Calculated properties

r2SCAN predicts that CuP₃O₉ (Cc, No. 9) (remark: has imaginary modes; may be too low, without LO-TO splitting) has a highest phonon frequency ω_max of 1288 cm-1.
r2SCAN+rVV10 predicts that rubidium calcium tribromide (Pnma, No. 62) has a highest phonon frequency ω_max of 249 cm-1, a highest long-wavelength LO phonon frequency ω_LO of 249 cm-1, an average phonon frequency ⟨ω⟩ of 100 cm-1, a Debye temperature Θ_D based on the mean phonon frequency ⟨ω⟩ of 193 K, a maximum phonon gap of 33 cm-1 and a phonon zero-point energy E_ZP of 18.7 meV atom⁻¹.
r2SCAN predicts that Ca₄SeS₃ (P2/c, No. 13) has a highest phonon frequency ω_max of 334 cm-1, a highest long-wavelength LO phonon frequency ω_LO of 334 cm-1, an average phonon frequency ⟨ω⟩ of 188 cm-1, a Debye temperature Θ_D based on the mean phonon frequency ⟨ω⟩ of 360 K, a maximum phonon gap of 0 cm-1 and a phonon zero-point energy E_ZP of 34.9 meV atom⁻¹.
r2SCAN gives AgAlGeS4 (I-4) a highest phonon frequency ω_max of 471 cm-1, a highest long-wavelength LO phonon frequency ω_LO of 471 cm-1, an average phonon frequency ⟨ω⟩ of 233 cm-1, a Debye temperature Θ_D based on the mean phonon frequency ⟨ω⟩ of 447 K, a maximum phonon gap of 40 cm-1 and a phonon zero-point energy E_ZP of 43.3 meV atom⁻¹.
r2SCAN+rVV10 predicts that CdInAsS (R3m, No. 160) has a highest phonon frequency ω_max of 314 cm-1, a highest long-wavelength LO phonon frequency ω_LO of 314 cm-1, an average phonon frequency ⟨ω⟩ of 159 cm-1, a Debye temperature Θ_D based on the mean phonon frequency ⟨ω⟩ of 304 K, a maximum phonon gap of 40 cm-1 and a phonon zero-point energy E_ZP of 29.5 meV atom⁻¹.
r2SCAN+rVV10 gives TaS2 (R-3m) a highest phonon frequency ω_max of 386 cm-1, an average phonon frequency ⟨ω⟩ of 234 cm-1, a Debye temperature Θ_D based on the mean phonon frequency ⟨ω⟩ of 450 K, a maximum phonon gap of 101 cm-1, a phonon zero-point energy E_ZP of 43.6 meV atom⁻¹ and a specific heat at constant volume at 298 K of 0.270 J/(g K). As measured, TaS2 (2H, CDW state, P63/mmc) has a Debye temperature of 249 K (single crystal, calorimetric, low-temperature specific heat).
r2SCAN gives Ca₂OTe (P4/nmm, No. 129) a highest phonon frequency ω_max of 519 cm-1, a highest long-wavelength LO phonon frequency ω_LO of 519 cm-1, an average phonon frequency ⟨ω⟩ of 206 cm-1, a Debye temperature Θ_D based on the mean phonon frequency ⟨ω⟩ of 394 K, a maximum phonon gap of 0 cm-1 and a phonon zero-point energy E_ZP of 38.2 meV atom⁻¹.
r2SCAN predicts that Cu₂MnSiSe₄ (Pmn2₁, No. 31) has a highest phonon frequency ω_max of 425 cm-1, a highest long-wavelength LO phonon frequency ω_LO of 421 cm-1, an average phonon frequency ⟨ω⟩ of 171 cm-1, a Debye temperature Θ_D based on the mean phonon frequency ⟨ω⟩ of 329 K, a maximum phonon gap of 151 cm-1 and a phonon zero-point energy E_ZP of 31.9 meV atom⁻¹.
r2SCAN gives Li₂MgSi (P-43m, No. 215) a highest phonon frequency ω_max of 449 cm-1, an average phonon frequency ⟨ω⟩ of 260 cm-1, a Debye temperature Θ_D based on the mean phonon frequency ⟨ω⟩ of 499 K, a maximum phonon gap of 0 cm-1, a phonon zero-point energy E_ZP of 48.4 meV atom⁻¹ and a specific heat at constant volume at 298 K of 1.31 J/(g K).
r2SCAN predicts that K₂CdSn (Cmcm, No. 63) (remark: may be too low, without LO-TO splitting) has a highest phonon frequency ω_max of 192 cm-1.
r2SCAN predicts that Hf₂N₂Se (P6₃/mmc, No. 194) has a highest phonon frequency ω_max of 699 cm-1, a highest long-wavelength LO phonon frequency ω_LO of 665 cm-1, an average phonon frequency ⟨ω⟩ of 312 cm-1, a Debye temperature Θ_D based on the mean phonon frequency ⟨ω⟩ of 598 K, a maximum phonon gap of 154 cm-1 and a phonon zero-point energy E_ZP of 58.0 meV atom⁻¹.
r2SCAN gives orthorhombic sodium metatantalate (Pnma, No. 62) a highest phonon frequency ω_max of 949 cm-1, an average phonon frequency ⟨ω⟩ of 326 cm-1, a Debye temperature Θ_D based on the mean phonon frequency ⟨ω⟩ of 625 K, a maximum phonon gap of 201 cm-1, a phonon zero-point energy E_ZP of 60.6 meV atom⁻¹ and a specific heat at constant volume at 298 K of 0.394 J/(g K).
r2SCAN predicts that orthorhombic perovskite strontium zirconium trioxide (Pnma, No. 62) has a highest phonon frequency ω_max of 787 cm-1, an average phonon frequency ⟨ω⟩ of 300 cm-1, a Debye temperature Θ_D based on the mean phonon frequency ⟨ω⟩ of 576 K, a maximum phonon gap of 160 cm-1, a phonon zero-point energy E_ZP of 55.9 meV atom⁻¹ and a specific heat at constant volume at 298 K of 0.451 J/(g K).
r2SCAN+rVV10 gives BiInS2 (R-3m) (remark: may be too low, without LO-TO splitting) a highest phonon frequency ω_max of 229 cm-1.
r2SCAN gives MgZr(PO4)2·4H2O (P-1) a highest phonon frequency ω_max of 3774 cm-1, a highest long-wavelength LO phonon frequency ω_LO of 3774 cm-1, an average phonon frequency ⟨ω⟩ of 873 cm-1, a Debye temperature Θ_D based on the mean phonon frequency ⟨ω⟩ of 1675 K, a maximum phonon gap of 1430 cm-1 and a phonon zero-point energy E_ZP of 162.4 meV atom⁻¹.
r2SCAN+U gives FeRuO₄ (P2₁/c, No. 14) (remark: may be too low, without LO-TO splitting) a highest phonon frequency ω_max of 765 cm-1.
r2SCAN+rVV10 predicts that Ca₃SnTe₄ (P4/mmm, No. 123) has a highest phonon frequency ω_max of 214 cm-1, a highest long-wavelength LO phonon frequency ω_LO of 210 cm-1, an average phonon frequency ⟨ω⟩ of 113 cm-1, a Debye temperature Θ_D based on the mean phonon frequency ⟨ω⟩ of 217 K, a maximum phonon gap of 21 cm-1 and a phonon zero-point energy E_ZP of 21.0 meV atom⁻¹.
r2SCAN+rVV10 predicts that fluorite-type barium dichloride has a highest phonon frequency ω_max of 210 cm-1, a highest long-wavelength LO phonon frequency ω_LO of 210 cm-1, an average phonon frequency ⟨ω⟩ of 125 cm-1, a Debye temperature Θ_D based on the mean phonon frequency ⟨ω⟩ of 241 K, a maximum phonon gap of 0 cm-1 and a phonon zero-point energy E_ZP of 23.3 meV atom⁻¹.
r2SCAN predicts that TiFeRuGe (F-43m) has a highest phonon frequency ω_max of 364 cm-1, a highest long-wavelength LO phonon frequency ω_LO of 350 cm-1, an average phonon frequency ⟨ω⟩ of 226 cm-1, a Debye temperature Θ_D based on the mean phonon frequency ⟨ω⟩ of 434 K, a maximum phonon gap of 0 cm-1 and a phonon zero-point energy E_ZP of 42.1 meV atom⁻¹.
r2SCAN+rVV10 predicts that PtGeSe4 (C2/m) has a highest phonon frequency ω_max of 257 cm-1, a highest long-wavelength LO phonon frequency ω_LO of 257 cm-1, an average phonon frequency ⟨ω⟩ of 163 cm-1, a Debye temperature Θ_D based on the mean phonon frequency ⟨ω⟩ of 313 K, a maximum phonon gap of 0 cm-1 and a phonon zero-point energy E_ZP of 30.4 meV atom⁻¹.
r2SCAN+rVV10 predicts that Na₄La₃CeS₈ (R-3m, No. 166) has a highest phonon frequency ω_max of 300 cm-1, a highest long-wavelength LO phonon frequency ω_LO of 300 cm-1, an average phonon frequency ⟨ω⟩ of 166 cm-1, a Debye temperature Θ_D based on the mean phonon frequency ⟨ω⟩ of 319 K, a maximum phonon gap of 0 cm-1 and a phonon zero-point energy E_ZP of 30.9 meV atom⁻¹.
r2SCAN+rVV10 gives nickel monotelluride (R-3m, No. 166) a highest phonon frequency ω_max of 250 cm-1, an average phonon frequency ⟨ω⟩ of 155 cm-1, a Debye temperature Θ_D based on the mean phonon frequency ⟨ω⟩ of 297 K, a maximum phonon gap of 36 cm-1, a phonon zero-point energy E_ZP of 28.8 meV atom⁻¹ and a specific heat at constant volume at 298 K of 0.253 J/(g K).
r2SCAN predicts that weberite-type Ag₂Te₂O₇ (remark: has imaginary modes; may be too low, without LO-TO splitting) has a highest phonon frequency ω_max of 782 cm-1.
r2SCAN predicts that Ca2PN3 (Cmce) has a highest phonon frequency ω_max of 1111 cm-1, a highest long-wavelength LO phonon frequency ω_LO of 1111 cm-1, an average phonon frequency ⟨ω⟩ of 439 cm-1, a Debye temperature Θ_D based on the mean phonon frequency ⟨ω⟩ of 843 K, a maximum phonon gap of 170 cm-1 and a phonon zero-point energy E_ZP of 81.7 meV atom⁻¹.
r2SCAN gives chalcopyrite magnesium germanium diarsenide a highest phonon frequency ω_max of 322 cm-1, a highest long-wavelength LO phonon frequency ω_LO of 322 cm-1, an average phonon frequency ⟨ω⟩ of 190 cm-1, a Debye temperature Θ_D based on the mean phonon frequency ⟨ω⟩ of 365 K, a maximum phonon gap of 30 cm-1 and a phonon zero-point energy E_ZP of 35.4 meV atom⁻¹.
r2SCAN gives PrY₃S₆ (P2₁/m, No. 11) a highest phonon frequency ω_max of 362 cm-1, a highest long-wavelength LO phonon frequency ω_LO of 362 cm-1, an average phonon frequency ⟨ω⟩ of 193 cm-1, a Debye temperature Θ_D based on the mean phonon frequency ⟨ω⟩ of 370 K, a maximum phonon gap of 0 cm-1 and a phonon zero-point energy E_ZP of 35.9 meV atom⁻¹.
r2SCAN predicts that BaAlIrO6 (P312) (remark: may be too low, without LO-TO splitting) has a highest phonon frequency ω_max of 754 cm-1.
r2SCAN predicts that CuAl2-type Zr₂Fe has a highest phonon frequency ω_max of 203 cm-1, an average phonon frequency ⟨ω⟩ of 137 cm-1, a Debye temperature Θ_D based on the mean phonon frequency ⟨ω⟩ of 264 K, a maximum phonon gap of 0 cm-1, a phonon zero-point energy E_ZP of 25.6 meV atom⁻¹ and a specific heat at constant volume at 298 K of 0.302 J/(g K). In the lab, it shows a Debye temperature of 261 K (polycrystal, calorimetric, relaxation calorimetry).
r2SCAN gives CaF2-type cobalt disilicide a highest phonon frequency ω_max of 397 cm-1, an average phonon frequency ⟨ω⟩ of 293 cm-1, a Debye temperature Θ_D based on the mean phonon frequency ⟨ω⟩ of 562 K, a maximum phonon gap of 0 cm-1, a phonon zero-point energy E_ZP of 54.4 meV atom⁻¹ and a specific heat at constant volume at 298 K of 0.547 J/(g K). Experimentally, it has a Debye temperature of 510 K.
r2SCAN predicts that InGa₇As₈ (F-43m, No. 216) has a highest phonon frequency ω_max of 279 cm-1, a highest long-wavelength LO phonon frequency ω_LO of 279 cm-1, an average phonon frequency ⟨ω⟩ of 176 cm-1, a Debye temperature Θ_D based on the mean phonon frequency ⟨ω⟩ of 338 K, a maximum phonon gap of 0 cm-1 and a phonon zero-point energy E_ZP of 32.7 meV atom⁻¹.
r2SCAN gives K₂BeO₂ (P2₁/c, No. 14) a highest phonon frequency ω_max of 1184 cm-1, an average phonon frequency ⟨ω⟩ of 344 cm-1, a Debye temperature Θ_D based on the mean phonon frequency ⟨ω⟩ of 660 K, a maximum phonon gap of 160 cm-1, a phonon zero-point energy E_ZP of 64.0 meV atom⁻¹ and a specific heat at constant volume at 298 K of 0.810 J/(g K).
r2SCAN gives LuNiAl₂ (Cmcm, No. 63) a highest phonon frequency ω_max of 375 cm-1, an average phonon frequency ⟨ω⟩ of 210 cm-1, a Debye temperature Θ_D based on the mean phonon frequency ⟨ω⟩ of 403 K, a maximum phonon gap of 34 cm-1, a phonon zero-point energy E_ZP of 39.1 meV atom⁻¹ and a specific heat at constant volume at 298 K of 0.315 J/(g K).